Calculated properties

Calculations on 4H-Ag with r²SCAN yield a cell parameter a of 2.891 Å, a c-axis lattice parameter of 9.572 Å, a theoretical density of 10.34 g cm⁻³, a mean nearest-neighbor separation of 2.891 Å, a shortest center-to-vertex distance in the Ag coordination polyhedron of 2.891 Å and a longest Ag bond length in the first coordination shell of 2.918 Å. Experimentally, it has a = 2.886, c = 10 Å (diffraction). Experimentally, Ag (cubic, Fm-3m) has a density of 10.49 g/cm³.
With r2SCAN+U, we obtain for tetragonal CrRuO4 (space group No. 109) an elastic constant C11 of 465 GPa, an elastic constant C12 of 27.6 GPa, an elastic constant C13 of 163 GPa, an elastic constant C33 of 379 GPa, an elastic constant C44 of 118 GPa and an elastic constant C66 of 21.7 GPa.